Calculated properties

ZrSiO$_{4}$ [I4$_{1}$/amd, tetragonal] by PBEsol → mean linear expansion coefficient α at 300 K 2.753 ppm/°C, average Grüneisen parameter at 300 K 0.706, C$_{P}$(T = 300 K) 100.98 J/(mol K), 298.15 K entropy 86.34 J/(mol K) [expt.: linear thermal expansion coefficient = 4.2 10⁻⁶/K (zircon, 273 to 1273 K, mean linear coefficient), Grüneisen parameter = 0.99 (zircon, from thermal expansion, bulk modulus and specific heat, from elastic constants), heat capacity = 98.4 J/(mol K) (zircon, 298 K), standard entropy = 84 J/(mol K) (zircon, 298 K)]
Ca$_{2}$ZnN$_{2}$ [I4/mmm, tetragonal] by PBEsol → mean linear expansion coefficient α at 300 K 10.38 ppm/°C, average Grüneisen parameter at 300 K 1.217, C$_{P}$(T = 300 K) 105.25 J/(mol K), 298.15 K entropy 114.75 J/(mol K)
rock-salt ZnO [Fm$\bar{3}$m, cubic], P = 12 GPa by PET-OMAD-S (machine-learned potential) → mean linear expansion coefficient α at 300 K 7.330 ppm/°C, average Grüneisen parameter at 300 K 1.383, C$_{P}$(T = 300 K) 42.26 J/(mol K), 298.15 K entropy 43.86 J/(mol K) [expt.: ZnO (Fm-3m): linear thermal expansion coefficient = 15.9 10⁻⁶/K (nanostructure, 298 K, X-ray powder diffraction); ZnO (P63mc) at ambient pressure: Grüneisen parameter = 0.81; ZnO (wurtzite, P63mc) at ambient pressure: heat capacity = 40.2 J/(mol K) (298 K); ZnO (zincite, P63mc) at ambient pressure: standard entropy = 43.9 J/(mol K) (298 K)]
NaCl-type CsBr by PBEsol → mean linear expansion coefficient α at 300 K 38.30 ppm/°C, average Grüneisen parameter at 300 K 1.643, C$_{P}$(T = 300 K) 52.34 J/(mol K), 298.15 K entropy 116.94 J/(mol K) [expt.: CsBr (CsCl structure, Pm-3m): Grüneisen parameter = 2.026 (300 K); CsBr (Pm-3m): linear thermal expansion coefficient = 47 10⁻⁶/K (300 K), heat capacity = 53 J/(mol K) (298 K), standard entropy = 113.1 J/(mol K) (298 K)]
bcc V by PBEsol → mean linear expansion coefficient α at 300 K 8.007 ppm/°C, average Grüneisen parameter at 300 K 1.530, C$_{P}$(T = 300 K) 24.58 J/(mol K), 298.15 K entropy 30.01 J/(mol K) [expt.: linear thermal expansion coefficient = 8.4 10⁻⁶/K (bcc), Grüneisen parameter = 1.29 (at normal volume (V/V0 = 1)), heat capacity = 25.4 J/(mol K) (bcc, 273 to 373 K), standard entropy = 28.9 J/(mol K) (298.15 K, evaluated compilation)]
zinc-blende BeTe by PBEsol → mean linear expansion coefficient α at 300 K 7.336 ppm/°C, average Grüneisen parameter at 300 K 0.861, C$_{P}$(T = 300 K) 41.30 J/(mol K), 298.15 K entropy 52.70 J/(mol K) [expt.: linear thermal expansion coefficient = 7.66 10⁻⁶/K (300 K, handbook value)]
PtIn$_{2}$ [Fm$\bar{3}$m, cubic] by PBEsol → mean linear expansion coefficient α at 300 K 11.25 ppm/°C, average Grüneisen parameter at 300 K 1.933, C$_{P}$(T = 300 K) 75.15 J/(mol K), 298.15 K entropy 128.46 J/(mol K)
NaCl-type SrS by PBE → mean linear expansion coefficient α at 300 K 14.49 ppm/°C, average Grüneisen parameter at 300 K 1.494, C$_{P}$(T = 300 K) 48.38 J/(mol K), 298.15 K entropy 69.68 J/(mol K) [expt.: linear thermal expansion coefficient = 14 10⁻⁶/K (rock salt, 298 K), heat capacity = 48.6 J/(mol K) (cubic), standard entropy = 71.1 J/(mol K) (298 K)]
NaI [Fm$\bar{3}$m, cubic] by PBE → mean linear expansion coefficient α at 300 K 45.93 ppm/°C, average Grüneisen parameter at 300 K 1.788, C$_{P}$(T = 300 K) 52.74 J/(mol K), 298.15 K entropy 101.12 J/(mol K) [expt.: linear thermal expansion coefficient = 48 10⁻⁶/K (NaCl type), Grüneisen parameter = 1.59 (298.15 K, thermodynamic), heat capacity = 52.1 J/(mol K) (298 K), standard entropy = 98.5 J/(mol K) (298 K)]
B2 RhAl [Pm-3m], at 6 GPa by LDA → mean linear expansion coefficient α at 300 K 7.265 ppm/°C, average Grüneisen parameter at 300 K 1.893, C$_{P}$(T = 300 K) 44.58 J/(mol K), 298.15 K entropy 47.28 J/(mol K)
NaCl-type BaS by PBEsol → mean linear expansion coefficient α at 300 K 12.93 ppm/°C, average Grüneisen parameter at 300 K 1.440, C$_{P}$(T = 300 K) 48.88 J/(mol K), 298.15 K entropy 79.00 J/(mol K) [expt.: linear thermal expansion coefficient = 12 10⁻⁶/K (cubic, 298 to 1273 K), heat capacity = 49.37 J/(mol K) (298 K), standard entropy = 78.2 J/(mol K) (298.15 K, evaluated compilation)]
TaTiC$_{2}$ [P4/mmm, tetragonal] by PBEsol → mean linear expansion coefficient α at 300 K 5.267 ppm/°C, average Grüneisen parameter at 300 K 1.722, C$_{P}$(T = 300 K) 72.04 J/(mol K), 298.15 K entropy 64.48 J/(mol K)
rock-salt BaO by PBEsol → mean linear expansion coefficient α at 300 K 15.19 ppm/°C, average Grüneisen parameter at 300 K 1.885, C$_{P}$(T = 300 K) 48.28 J/(mol K), 298.15 K entropy 73.22 J/(mol K) [expt.: linear thermal expansion coefficient = 17.8 10⁻⁶/K (cubic), Grüneisen parameter = 1.56, heat capacity = 47.78 J/(mol K), standard entropy = 70.42 J/(mol K) (298 K)]
Mg$_{2}$AgPdSb$_{2}$ [P$\bar{4}$m2, tetragonal] by PBEsol → mean linear expansion coefficient α at 300 K 14.20 ppm/°C, average Grüneisen parameter at 300 K 1.765, C$_{P}$(T = 300 K) 147.30 J/(mol K), 298.15 K entropy 220.98 J/(mol K)
Zn$_{3}$HgS$_{4}$ [P$\bar{4}$3m, cubic] by PBEsol → mean linear expansion coefficient α at 300 K 6.061 ppm/°C, average Grüneisen parameter at 300 K 0.740, C$_{P}$(T = 300 K) 182.80 J/(mol K), 298.15 K entropy 261.92 J/(mol K)
rock-salt RbI [Fm-3m], at 2 GPa by PET-OMAD-S (machine-learned potential) → mean linear expansion coefficient α at 300 K 24.63 ppm/°C, average Grüneisen parameter at 300 K 1.587, C$_{P}$(T = 300 K) 51.08 J/(mol K), 298.15 K entropy 109.30 J/(mol K) [expt.: RbI (Fm-3m) at ambient pressure: linear thermal expansion coefficient = 38 10⁻⁶/K (295 K, compiled room-temperature measurements), Grüneisen parameter = 1.5 (expansion); RbI (cubic, Fm-3m) at ambient pressure: standard entropy = 118 J/(mol K) (298 K); RbI (rock-salt, Fm-3m) at ambient pressure: heat capacity = 52.28 J/(mol K) (298 K)]
D022 NbAl3 [I4/mmm] by PET-OMAD-S (machine-learned potential) → mean linear expansion coefficient α at 300 K 13.89 ppm/°C, average Grüneisen parameter at 300 K 2.036, C$_{P}$(T = 300 K) 90.56 J/(mol K), 298.15 K entropy 94.36 J/(mol K)
rock-salt NaF [Fm$\bar{3}$m, cubic] by LDA → mean linear expansion coefficient α at 300 K 26.40 ppm/°C, average Grüneisen parameter at 300 K 1.531, C$_{P}$(T = 300 K) 46.00 J/(mol K), 298.15 K entropy 47.68 J/(mol K) [expt.: linear thermal expansion coefficient = 36 10⁻⁶/K (NaCl type), Grüneisen parameter = 1.499 (rock salt, 295 K, from expansion, bulk modulus, heat capacity), heat capacity = 46.82 J/(mol K) (single crystal, 298.15 K), standard entropy = 51.46 J/(mol K) (298.15 K)]
NaCl-type YS by PBEsol → mean linear expansion coefficient α at 300 K 11.16 ppm/°C, average Grüneisen parameter at 300 K 1.853, C$_{P}$(T = 300 K) 46.96 J/(mol K), 298.15 K entropy 59.18 J/(mol K)
BaSrF4 [P4/mmm] by PET-OMAD-S (machine-learned potential) → mean linear expansion coefficient α at 300 K 20.46 ppm/°C, average Grüneisen parameter at 300 K 1.813, C$_{P}$(T = 300 K) 143.16 J/(mol K), 298.15 K entropy 183.18 J/(mol K)
rock-salt SrO, P = 12 GPa by PBEsol → mean linear expansion coefficient α at 300 K 6.826 ppm/°C, average Grüneisen parameter at 300 K 1.268, C$_{P}$(T = 300 K) 43.72 J/(mol K), 298.15 K entropy 48.38 J/(mol K) [expt.: SrO (B1, Fm-3m) at ambient pressure: heat capacity = 45.4 J/(mol K) (298 K); SrO (Fm-3m) at ambient pressure: linear thermal expansion coefficient = 13.9 10⁻⁶/K (293 to 1473 K), standard entropy = 55.52 J/(mol K) (298 K); SrO (rock salt, Fm-3m) at ambient pressure: Grüneisen parameter = 1.743 (298 K, thermodynamic, from expansion, bulk modulus and heat capacity)]
Si3GeO8 [Immm] by PET-OMAD-S (machine-learned potential) → mean linear expansion coefficient α at 300 K 4.720 ppm/°C, average Grüneisen parameter at 300 K 1.220, C$_{P}$(T = 300 K) 181.6 J/(mol K), 298.15 K entropy 118.16 J/(mol K)
BaCaS$_{2}$ [P4/mmm, tetragonal] by PET-OMAD-S (machine-learned potential) → mean linear expansion coefficient α at 300 K 21.36 ppm/°C, average Grüneisen parameter at 300 K 2.306, C$_{P}$(T = 300 K) 99.44 J/(mol K), 298.15 K entropy 151.40 J/(mol K)
Pb [Fm$\bar{3}$m, cubic] by PBE → mean linear expansion coefficient α at 300 K 26.46 ppm/°C, average Grüneisen parameter at 300 K 2.442, C$_{P}$(T = 300 K) 26.66 J/(mol K), 298.15 K entropy 64.33 J/(mol K) [expt.: linear thermal expansion coefficient = 29.3 10⁻⁶/K (milled), Grüneisen parameter = 2.77 (293 K), heat capacity = 26.7 J/(mol K), standard entropy = 64.81 J/(mol K) (298.15 K)]